{"compound": "MnCo₃", "space_group": "P4/mmm, No. 123", "method": "r²SCAN", "net magnetic moment μ [μB/atom]": 2.3, "lab value": "Co0.75Mn0.25 (alloy, Fm-3m): saturation moment per atom = 0.5 μB (magnetisation)"}
{"compound": "Ag2CdGeS4", "space_group": "Pmn21", "system": "temperature: 900, bands: hse06, carriers: holes, doping: 19", "method": "AMSET without the carriers' screening of phonons (r2SCAN's bands fitted to HSE06's, with spin-orbit coupling)", "thermoelectric power from AMSET for 10¹⁹ holes/cm³ at 900 K [uV/K]": 502, "AMSET power factor S²σ at optimal hole doping at 900 K [μW/(cm K²)]": 6.0, "maximum p-type power factor along the best axis at 900 K from AMSET [μW/(cm K²)]": 10.6, "ratio of the maximum p-type power factor along the best axis to the worst-axis power factor at the same carrier concentration (AMSET, 900 K)": 3.2, "ZT_max (p-type, T = 900 K, κph assumed)": 0.42}
{"compound": "GePTe", "space_group": "Pnna", "method": "r2SCAN with spin–orbit coupling", "valence-band spin-splitting energy [meV]": 0.00, "valence-band spin-splitting coefficient α [eV Å]": 0.00, "conduction-band spin splitting Δc [meV]": 0.00, "conduction-band spin-splitting constant α [eV Å]": 0.00}
{"compound": "MgPSe₃", "space_group": "R3̄, No. 148", "system": "isolated sheet, 1L", "method": "MVS", "mh* (harmonic average over directions) [m_e]": 0.573}
{"compound": "La₂ZnSi", "space_group": "Fm3̄m, No. 225", "system": "at the lattice parameters of La₂AgSi", "method": "optB88-vdW", "DOS within ~0.2 eV of EF [states/eV per atom]": 0.741, "average band velocity magnitude at EF [10⁵ m/s]": 3.515}
{"compound": "NbCuZn", "space_group": "P2₁/m, No. 11", "method": "r²SCAN", "modulus of the copper nuclear quadrupole coupling e²Qq/h [MHz]": 2.59, "position of the highest-frequency peak in the copper NQR spectrum [MHz]": 1.30, "main component Vzz of the EFG tensor at Zn [×10²¹ V/m²]": 3.81, "Zn-site field-gradient asymmetry parameter": 0.15, "modulus of the zinc nuclear quadrupole coupling e²Qq/h [MHz]": 11.2, "position of the highest-frequency peak in the zinc NQR spectrum [MHz]": 3.35}
{"compound": "SrCaS2", "space_group": "R-3m", "system": "electrons", "method": "r2SCAN with spin–orbit coupling", "maximum power factor per unit relaxation time (PF/τ) at room temperature [×10¹⁰ W/(m K² s)]": 11, "maximum power factor per unit relaxation time (PF/τ) at 600 K [×10¹⁰ W/(m K² s)]": 29, "maximum power factor per unit relaxation time (PF/τ) at 900 K [×10¹⁰ W/(m K² s)]": 53}
{"compound": "TlIn3H4Se4", "space_group": "P1", "system": "on the lattice of TlIn3H4S4", "method": "r2SCAN+D3(BJ)", "remark": "doubtful: the result may have an error that comes from the set-up or the analysis", "wavenumber of the lowest-lying optical phonon at the Brillouin zone centre (negative if imaginary) [cm^-1]": -49.41}